Computed values

P63mc CdS(10-10) on R-3m KLaTe2(10-14) by r²SCAN+rVV10 -> work of separation 0.530 J/m2, shortest interfacial contact distance 2.88 Å, interfacial dipole 0.967 eV
2H-barium nickelate in P63/mmc, +3% biaxial strain in the (0001) plane by r²SCAN -> total energy per atom referenced to zero strain 15.44 meV/atom, average in-plane stress (σxx + σyy)/2 (tensile > 0) 5.844 GPa
orthorhombic MnV2O5 (manganese vanadium oxide) in Cmcm by r²SCAN+U -> highest spin moment in any atom-centred sphere 3.94 Bohr magnetons
tetragonal Cs3RhF7 (cesium rhodium fluoride) in P4/mbm by r²SCAN -> avg. Bader charge (Cs) 0.93 e, avg. Bader charge (Rh) 2.00 e, avg. Bader charge (F) -0.68 e
orthorhombic Sc4VP5 (scandium vanadium phosphide) in Immm by GGA-PBEsol -> heat of formation -1.3 eV per atom
B2 RuTi in Pm-3m, -1.5% uniaxial strain along [111] by OFR2 -> average volume per atom 14 Å^3/atom [experiment: unstrained RuTi (Pm-3m): volume 14.42 Å³/atom (diffraction)]
triclinic magnesium pyroborate, at 300 K by r²SCAN -> third-order anharmonic force in classically sampled thermal configurations as a percent of the harmonic force 13, percentage share of four-phonon interactions in the scattering of heat-conducting phonons 8, percent of lattice heat conduction due to interband phonon tunneling 5
amorphous (Al2O3)0.429(ZrO2)0.571 by r²SCAN+rVV10 (remark: a learned potential made the glass) -> specific heat capacity in the harmonic approximation at 500 K 0.724 J g⁻¹ K⁻¹, specific heat capacity in the harmonic approximation at 600 K 0.757 J g⁻¹ K⁻¹
C16H15FO4 in P-1 by r²SCAN+rVV10 -> main component Vzz of the EFG tensor at F 27.0 ×10²¹ V/m², (Vxx − Vyy)/Vzz at the F site 0.23
VNbC2 in R-3m by GGA-PBEsol -> intrinsic resistivity at 300 K 32 uOhm cm
orthorhombic Ca2Pd4Zn3 intermetallic in Cmce by r²SCAN -> main component Vzz of the EFG tensor at Ca -0.60 ×10²¹ V/m², (Vxx − Vyy)/Vzz at the Ca site 0.86, absolute value of the nuclear quadrupole coupling constant of calcium 0.591 MHz, maximum calcium nuclear quadrupole resonance (NQR) frequency 0.117 MHz
shandite-type Pd3S2Tl2 by r²SCAN -> rate of change of the top mode's frequency with pressure 4.1 cm-1/GPa, Grüneisen parameter of the highest-frequency mode 0.73, minimum phonon Gruneisen parameter with a low-frequency cutoff of 50 cm-1 0.2, incompressibility 61 GPa